Task: estimate the HISS result for a neutral Ti antisite on the Nb site in trigonal K3Nb2O9Ti (P-3m1, No. 164) (30-site supercell).
Answer: electronic density of states near the Fermi level (within about 0.4 eV) 0.367 states/eV per atom

Q: What does PBEsol give for D88 Ge3Mn5?
A: The electronic density of states near the Fermi level (within about 0.4 eV) is 0.819 states/eV per atom, the near-EF spin polarization is -5.53 % and the maximum atom-resolved spin moment is 2.845 μ_B.
When Ge3Mn5 (P63/mcm) is measured, the ordered moment is 2.82 μB (hexagonal D8_8 (Mn5Si3 type), single crystal, for Mn, 2 K, isothermal dc magnetization).

Task: estimate the SCAN+rVV10 result for hexagonal AlN2Nb3 (P63/mmc, No. 194).
Answer: electronic density of states near the Fermi level (within about 0.4 eV) 0.570 states/eV per atom

Task: estimate the vdW-DF2 result for Pb on the Ti site (site 1 of 6) in monoclinic CN3Ti6V2 (Cm, No. 8) (site fraction 1/18).
Answer: electronic density of states near the Fermi level (within about 0.4 eV) 0.707 states/eV per atom

Q: What does vdW-DF-C09 give for tetragonal BaNb4O6 (P4/mmm, No. 123)?
A: The electronic density of states near the Fermi level (within about 0.4 eV) is 0.274 states/eV per atom.

Task: estimate the TM result for tetragonal MnN (I4/mmm, No. 139) (+1% (001) biaxial strain).
Answer: electronic density of states near the Fermi level (within about 0.4 eV) 0.384 states/eV per atom, maximum atom-resolved spin moment 3.270 μ_B, E_strain 2.626 meV per atom and average in-plane normal stress (+ tensile, − compressive) 2.582 GPa
As measured, unstrained MnN (theta-MnN, tetragonally distorted NaCl type, I4/mmm) has an ordered moment of 3.3 μB (for Mn, 300 K, neutron powder diffraction).

Task: estimate the r2SCAN result for a neutral vacant Nb site in tetragonal MoNNb (P4/nmm, No. 129) (24-site supercell).
Answer: electronic density of states near the Fermi level (within about 0.4 eV) 0.364 states/eV per atom

Q: What does HSE06 give for a neutral Au vacancy in SrAuZn3 (I4mm) (25-atom cell)?
A: The electronic density of states near the Fermi level (within about 0.4 eV) is 0.427 states/eV per atom.

Task: estimate the HISS result for tetragonal Ca2CdGa6Li (P-4m2, No. 115) (2/2 superlattice).
Answer: electronic density of states near the Fermi level (within about 0.4 eV) 0.223 states/eV per atom

Task: estimate the MS2 result for monoclinic CGeHf6Si2Ta2 (C2, No. 5).
Answer: electronic density of states near the Fermi level (within about 0.4 eV) 0.403 states/eV per atom

Q: What does MS0 give for a neutral vacant Zn site in cubic LaScZn4 (F-43m, No. 216) (24-site supercell)?
A: The electronic density of states near the Fermi level (within about 0.4 eV) is 0.636 states/eV per atom.

Task: estimate the LDA+U+SOC result for rhombohedral CdGd3O (R-3m, No. 166).
Answer: electronic density of states near the Fermi level (within about 0.4 eV) 0.627 states/eV per atom, maximum atom-resolved spin moment 6.944 μ_B and highest atom-resolved orbital moment mL in absolute value 0.001 μ_B

Q: What does PBEsol give for TaAu (Pm-3m) (1 + 1 superlattice)?
A: The electronic density of states near the Fermi level (within about 0.4 eV) is 1.185 states/eV per atom, the Drude plasma energy ħω_p averaged over directions is 3.855 eV and the ⟨ρλ⟩ (orientational average) is 10.38 10⁻¹⁶ Ω m².

Task: estimate the WC result for marcasite-type N2Ru.
Answer: electronic density of states near the Fermi level (within about 0.4 eV) 0.515 states/eV per atom

Q: What does r2SCAN give for a neutral Mo-on-Ta antisite in Ta2Mo3 (I4/mmm) (25-atom cell)?
A: The electronic density of states near the Fermi level (within about 0.4 eV) is 0.495 states/eV per atom.

Task: estimate the r2SCAN result for CsCl-type RuSi (Pm-3m, No. 221).
Answer: electronic density of states near the Fermi level (within about 0.4 eV) 0.135 states/eV per atom